compound & symmetry & system & functional & remark & incompressibility [GPa] & measured \\
\hline
rhombohedral KTe3O6F & R-3 & - & DFT-r2SCAN & - & 34 & - \\
hexagonal Fe2BaO4 & P63 & - & DFT-r2SCAN & - & 71 & - \\
cubic NiInSb & F-43m & - & MACE-MPA-0 (machine-learned potential) & - & 72 & - \\
monoclinic ZrK2Ge2O7 & C2/c & - & DFT-r2SCAN & - & 67 & - \\
cubic MnKF3 & - & - & DFT-r2SCAN & - & 70 & bulk modulus 64 GPa (cubic perovskite, 298 K, Murnaghan equation of state fit, X-ray diffraction under pressure) \\
Bi2GaO5 & C2/c & - & DFT-r2SCAN & - & 87 & - \\
3R-CrCuO2 & - & - & DFT-PBEsol & - & 159 & bulk modulus 156.7 GPa (powder, high-pressure X-ray diffraction) \\
orthorhombic NiPrC2 & Amm2 & - & DFT-r2SCAN & - & 150 & - \\
Ga2SiSe & I-42d & - & PBEsol+D3 & - & 67 & - \\
c-BN & - & structure relaxed at the r²SCAN level & AFQMC, under hydrostatic pressure & in a supercell of 8 atoms, carried to the infinite crystal by the RPA & 390 & bulk modulus 370 GPa (cubic) \\
rhombohedral Fe3Na2Cl8 & R-3 & - & r²SCAN+U & - & 28 & - \\
Ca5Mg4In & P4/mmm & - & DFT-r2SCAN & - & 29 & - \\
cubic CuCl & F-43m & with the lattice vectors of CuBr & DFT-r2SCAN & - & 25 & unstrained CuCl (sphalerite, F-43m): bulk modulus 39.3 GPa \\
triclinic Be8Na6O11 & P-1 & - & DFT-r2SCAN & - & 74 & - \\
orthorhombic ordered TiGe1.5Si0.5 & Amm2 & - & DFT-r2SCAN & - & 120 & - \\
Ba3Tb2O5Cl2 & I4/mmm & - & DFT-r2SCAN & - & 73 & - \\
orthorhombic Sc2CaS4 & Pnma & - & DFT-r2SCAN & - & 77 & - \\
tetragonal ZrMgN2 & I41/amd & - & DFT-r2SCAN & - & 198 & - \\
orthorhombic ScGe & Pnma & - & DFT-r2SCAN & - & 98 & - \\
V6GaSn & Pm-3 & - & DFT-r2SCAN & - & 125 & - \\
orthorhombic Cr2CoSeS3 & Imm2 & - & DFT-r2SCAN & - & 88 & - \\
orthorhombic GaAlIr2O8 & Imm2 & - & MACE-MPA-0 (machine-learned potential) & - & 186 & - \\
ZrSb & P213 & - & DFT-r2SCAN & - & 110 & - \\
monoclinic ordered CoGe0.3Si0.7 & P21 & - & DFT-r2SCAN & - & 224 & - \\